Calculated properties

## Ir1 P3 Pt1 S1 (P21)
DFT-r2SCAN results
shear modulus: 133 GPa
Young's modulus: 326 GPa

## Ca2 Mn1 O6 Ta1 (P21/m)
r2SCAN+U results
shear modulus: 85 GPa
Young's modulus: 217 GPa

## C20H14F4I2N4O2 (P-1)
r2SCAN+rVV10 results
shear modulus: 5.6 GPa
Young's modulus: 14.8 GPa
Poisson ratio: 0.32
density: 2.14 g/cm³
hydrostatic bulk modulus: 10.9 GPa
universal anisotropy index: 5.2

## Co3 Ga16 Sm4 (P4/mmm)
DFT-r2SCAN results
shear modulus: 65.8 GPa
Young's modulus: 160 GPa
Poisson ratio: 0.22
density: 7.78 g/cm³
hydrostatic bulk modulus: 94.1 GPa
universal anisotropy index: 0.09

## La6ZnIn (I4/mmm)
DFT-r2SCAN results
shear modulus: 18.7 GPa
Young's modulus: 47.4 GPa
Poisson ratio: 0.27
density: 6.17 g/cm³
hydrostatic bulk modulus: 33.5 GPa
universal anisotropy index: 1.3

## Ba3 Hg3 Pd2 (Cmcm)
DFT-r2SCAN results
shear modulus: 12 GPa
Young's modulus: 32 GPa

## Ag2 Be1 Si1 Te4 (I-4)
r2SCAN+rVV10 results
shear modulus: 20 GPa
Young's modulus: 52 GPa

## Co1 Rb2 Se2 (Ibam)
r2SCAN+rVV10 results
shear modulus: 8.8 GPa
Young's modulus: 23.7 GPa
Poisson ratio: 0.34
density: 4.16 g/cm³
hydrostatic bulk modulus: 24.9 GPa
universal anisotropy index: 2.8

## Ge4 Rh4 Y3 (Immm)
DFT-r2SCAN results
shear modulus: 65.0 GPa
Young's modulus: 169 GPa
Poisson ratio: 0.30
density: 8.15 g/cm³
hydrostatic bulk modulus: 142 GPa
universal anisotropy index: 0.26

## Al4 Ba1 Rh1 Si2 (P4/mmm)
DFT-r2SCAN results
shear modulus: 56.1 GPa
Young's modulus: 140 GPa
Poisson ratio: 0.24
density: 4.40 g/cm³
hydrostatic bulk modulus: 91.2 GPa
universal anisotropy index: 0.03

## Ba1 Cu1 Ga6 (P4/mmm)
DFT-r2SCAN results
shear modulus: 39.8 GPa
Young's modulus: 99.2 GPa
Poisson ratio: 0.25
density: 6.52 g/cm³
hydrostatic bulk modulus: 64.6 GPa
universal anisotropy index: 0.10

## Er2 Mo3 Si4 (P21/c)
DFT-r2SCAN results
shear modulus: 108 GPa
Young's modulus: 267 GPa
Poisson ratio: 0.24
density: 8.23 g/cm³
hydrostatic bulk modulus: 170 GPa
universal anisotropy index: 0.08

## Ti5CN4 (R-3m)
DFT-r2SCAN results
shear modulus: 205.1 GPa
Young's modulus: 498 GPa
experiment: Ti5CN4 (alloy, Fm-3m): Young's modulus = 451 GPa (298 K, sound velocity)

## Ca1 F6 Ni1 (R-3)
r2SCAN+U results
shear modulus: 18.9 GPa
Young's modulus: 46.3 GPa
Poisson ratio: 0.22
density: 3.46 g/cm³
hydrostatic bulk modulus: 26.3 GPa
universal anisotropy index: 7.0

## CoNi3 (Pmmm)
DFT-r2SCAN results
shear modulus: 104 GPa
Young's modulus: 269 GPa
Poisson ratio: 0.30
density: 9.24 g/cm³
hydrostatic bulk modulus: 222 GPa
universal anisotropy index: 1.4

## Ag1 Rh1 S2 (R-3m)
DFT-r2SCAN results
shear modulus: 25.3 GPa
Young's modulus: 69.9 GPa
Poisson ratio: 0.38
density: 5.90 g/cm³
hydrostatic bulk modulus: 94.0 GPa
universal anisotropy index: 5.2

## C3HBN (P-3m1)
r2SCAN+rVV10 results
shear modulus: 104 GPa
Young's modulus: 249 GPa

## Ni9 Pt1 Ti2 (P4/mmm)
DFT-r2SCAN results
shear modulus: 90.7 GPa
Young's modulus: 239 GPa
Poisson ratio: 0.32
density: 9.83 g/cm³
hydrostatic bulk modulus: 216 GPa
universal anisotropy index: 1.1

## Ba2 Cu6 Ga1 Si1 (R-3m)
DFT-r2SCAN results
shear modulus: 25.6 GPa
Young's modulus: 68.7 GPa
Poisson ratio: 0.34
density: 6.46 g/cm³
hydrostatic bulk modulus: 71.5 GPa
universal anisotropy index: 0.96

## As1 Rb1 Se2 (C2/c)
r2SCAN+rVV10 results
shear modulus: 6.1 GPa
Young's modulus: 16.3 GPa
Poisson ratio: 0.33
density: 4.01 g/cm³
hydrostatic bulk modulus: 15.9 GPa
universal anisotropy index: 0.86

## Rh2 Zn3 (P4/m)
DFT-r2SCAN results
shear modulus: 68.0 GPa
Young's modulus: 180 GPa
Poisson ratio: 0.32
density: 9.92 g/cm³
hydrostatic bulk modulus: 168 GPa
universal anisotropy index: 1.1

## Fe2GeO5 (I41/amd)
DFT-r2SCAN results
shear modulus: 65 GPa
Young's modulus: 173 GPa

## Ge1 Si2 Ta5 (I4/mcm)
DFT-r2SCAN results
shear modulus: 138 GPa
Young's modulus: 344 GPa
Poisson ratio: 0.24
density: 13.4 g/cm³
hydrostatic bulk modulus: 225 GPa
universal anisotropy index: 0.03

## Hf1 Mo4 Nb1 (Cmmm)
DFT-r2SCAN results
shear modulus: 99.3 GPa
Young's modulus: 258 GPa
Poisson ratio: 0.30
density: 10.8 g/cm³
hydrostatic bulk modulus: 216 GPa
universal anisotropy index: 0.27

## Be2GeSiAs4 (I-4)
r2SCAN+rVV10 results
shear modulus: 61 GPa
Young's modulus: 147 GPa

## Ba1 Cu3 Ge1 O1 (I4/mmm)
r2SCAN+rVV10 results
shear modulus: 43 GPa
Young's modulus: 112 GPa

## N4 Sc3 Zr2 (R-3m)
DFT-r2SCAN results
shear modulus: 91.2 GPa
Young's modulus: 232 GPa
Poisson ratio: 0.27
density: 5.23 g/cm³
hydrostatic bulk modulus: 169 GPa
universal anisotropy index: 1.6

## In1 Mo1 O3 (R-3)
r2SCAN+U results
shear modulus: 62 GPa
Young's modulus: 169 GPa

## Y3SiC (Cmcm)
DFT-r2SCAN results
shear modulus: 53.2 GPa
Young's modulus: 132 GPa

## Te1 Ti3 (P21/m)
DFT-r2SCAN results
shear modulus: 50.6 GPa
Young's modulus: 130 GPa
Poisson ratio: 0.28
density: 6.02 g/cm³
hydrostatic bulk modulus: 97.8 GPa
universal anisotropy index: 1.3

## Mg3Pd4Al (I4/mmm)
DFT-r2SCAN results
shear modulus: 33.2 GPa
Young's modulus: 91.1 GPa
Poisson ratio: 0.37
density: 7.15 g/cm³
hydrostatic bulk modulus: 117 GPa
universal anisotropy index: 5.4

## Rb1 Sb2 Zn2 (I4/mmm)
DFT-r2SCAN results
shear modulus: 14 GPa
Young's modulus: 37 GPa